{"formula": "PtS", "sg": "P42/m", "experimental value": "PtS (P42/mmc): volume = 18.36 Å³/atom (diffraction)", "xc": "HSE06", "volume [Å³ per atom]": 17.1}
{"formula": "La2CoCrO6", "sg": "R-3", "case": "at 300 K", "xc": "r2SCAN+U", "lattice thermal conductivity [W/(m K)]": 3.9, "isotopically pure lattice thermal conductivity [W/(m K)]": 3.9, "lattice thermal conductivity in 100 nm grains [W/(m K)]": 3.2, "lattice thermal diffusivity [mm²/s]": 1.3, "isochoric heat capacity [MJ/(m³ K)]": 2.86, "heat capacity weighted anharmonic linewidth percent of frequency": 2.7}
{"formula": "ScPSe2S2", "sg": "P-1", "case": "valence-band holes", "xc": "r2SCAN + spin-orbit coupling", "Seebeck coefficient at 300 K (doping 1e+18 per cm³) [μV/K]": 655, "Seebeck coefficient at 300 K (doping 1e+19 per cm³) [μV/K]": 457, "Seebeck coefficient at 300 K (doping 1e+20 per cm³) [μV/K]": 261, "Seebeck coefficient at 300 K (doping 1e+21 per cm³) [μV/K]": 90}
{"formula": "RbCeCoF6", "sg": "Imma", "xc": "r2SCAN+U", "calculated least direct gap [eV]": 2.15}